{"formula": "CdZrCSe", "sg": "P3m1, No. 156", "xc": "DFT (PBE)", "remark": "without LO-TO splitting", "highest zone-center phonon frequency [cm⁻¹]": 736}
{"formula": "V₂C", "sg": "P3̄m1, No. 164", "xc": "DFT (PBE)", "remark": "without LO-TO splitting", "highest zone-center phonon frequency [cm⁻¹]": 676}
{"formula": "AlAs", "case": "+0.75% equibiaxial strain in (110)", "xc": "CHGNet 0.3.0 (machine-learned potential)", "remark": "without LO-TO splitting", "highest zone-center phonon frequency [cm⁻¹]": 219, "experimental value": "unstrained AlAs (zinc blende, F-43m): highest zone-centre phonon = 363 cm⁻¹ (Raman)"}
{"formula": "D022 TiAl₃", "case": "+1.5% equibiaxial strain in (001)", "xc": "DFT (PBE)", "remark": "without LO-TO splitting", "highest zone-center phonon frequency [cm⁻¹]": 322}
{"formula": "CuAlP₄", "sg": "P4₃, No. 78", "xc": "r2SCAN meta-GGA", "remark": "without LO-TO splitting", "highest zone-center phonon frequency [cm⁻¹]": 483}
{"formula": "Mo₃Ag", "sg": "Pm3̄m, No. 221", "xc": "DFT (PBE)", "remark": "without LO-TO splitting", "highest zone-center phonon frequency [cm⁻¹]": 226}
{"formula": "half-Heusler TiNiSi", "xc": "PET-OMAD-S (machine-learned potential)", "remark": "without LO-TO splitting", "highest zone-center phonon frequency [cm⁻¹]": 341}
{"formula": "K₂NbSbO₆", "sg": "Fm3̄m, No. 225", "xc": "DFT (PBEsol)", "remark": "without LO-TO splitting", "highest zone-center phonon frequency [cm⁻¹]": 845}
{"formula": "VZrTi₂N₂", "sg": "Amm2, No. 38", "xc": "PET-OMAD-S (machine-learned potential)", "remark": "without LO-TO splitting", "highest zone-center phonon frequency [cm⁻¹]": 634}
{"formula": "Mo₂IrCu", "sg": "P4mm, No. 99", "xc": "DFT (PBEsol)", "remark": "without LO-TO splitting", "highest zone-center phonon frequency [cm⁻¹]": 217}
{"formula": "RhPtRuAl₃", "sg": "P4mm, No. 99", "xc": "PET-OMat-S (machine-learned potential)", "remark": "without LO-TO splitting", "highest zone-center phonon frequency [cm⁻¹]": 382}
{"formula": "ErSCl", "sg": "Pmmn", "xc": "r²SCAN+rVV10", "remark": "without LO-TO splitting", "highest zone-center phonon frequency [cm⁻¹]": 323}
{"formula": "Rb2SrSb2O7", "sg": "I4/mmm", "xc": "r2SCAN meta-GGA", "remark": "without LO-TO splitting", "highest zone-center phonon frequency [cm⁻¹]": 741}
{"formula": "B2 IrAl", "case": "-0.5% equibiaxial strain in (001)", "xc": "r2SCAN meta-GGA", "remark": "without LO-TO splitting", "highest zone-center phonon frequency [cm⁻¹]": 299}
{"formula": "NiAs-type TiAs", "sg": "P6₃/mmc, No. 194", "xc": "DFT (PBEsol)", "remark": "without LO-TO splitting", "highest zone-center phonon frequency [cm⁻¹]": 283}
{"formula": "β′-AuZn", "case": "-0.5% [111] uniaxial strain", "xc": "DFT (PBEsol)", "remark": "without LO-TO splitting", "highest zone-center phonon frequency [cm⁻¹]": 149}
{"formula": "half-Heusler YNiSb", "case": "at a pressure of 3 GPa", "xc": "DFT (PBEsol)", "remark": "without LO-TO splitting", "highest zone-center phonon frequency [cm⁻¹]": 213}
{"formula": "cubic Laves phase ScAl₂", "xc": "DFT (PBE)", "remark": "without LO-TO splitting", "highest zone-center phonon frequency [cm⁻¹]": 462}
{"formula": "hexagonal diamond Si", "sg": "P63/mmc", "xc": "DFT (PBEsol)", "remark": "without LO-TO splitting", "highest zone-center phonon frequency [cm⁻¹]": 503, "experimental value": "highest zone-centre phonon = 516 cm⁻¹ (4-layer polytype, powder, Raman at room temperature)"}
{"formula": "WCo₂Ag", "sg": "P4/mmm, No. 123", "case": "in the TaCo₂Ag lattice", "xc": "MACE-MPA-0 (machine-learned potential)", "remark": "without LO-TO splitting", "highest zone-center phonon frequency [cm⁻¹]": 225}
{"formula": "LiI", "sg": "Fm3̄m, No. 225", "case": "at a pressure of 1 GPa", "xc": "DFT (PBEsol)", "remark": "without LO-TO splitting", "highest zone-center phonon frequency [cm⁻¹]": 185, "experimental value": "LiI (Fm-3m): highest zone-centre phonon = 144 cm⁻¹ (film, far-infrared transmission)"}
{"formula": "K3Sb", "sg": "P63/mmc", "xc": "DFT (PBEsol)", "remark": "without LO-TO splitting", "highest zone-center phonon frequency [cm⁻¹]": 132}
{"formula": "CsCl-type LuAu", "xc": "CHGNet 0.3.0 (machine-learned potential)", "remark": "without LO-TO splitting", "highest zone-center phonon frequency [cm⁻¹]": 46}
{"formula": "calcite-type MgCO₃", "case": "+1% equibiaxial strain in (0001)", "xc": "DFT (PBEsol)", "remark": "without LO-TO splitting", "highest zone-center phonon frequency [cm⁻¹]": 1439, "experimental value": "unstrained MgCO3 (R-3c): highest zone-centre phonon = 1446 cm⁻¹ (single crystal, Raman)"}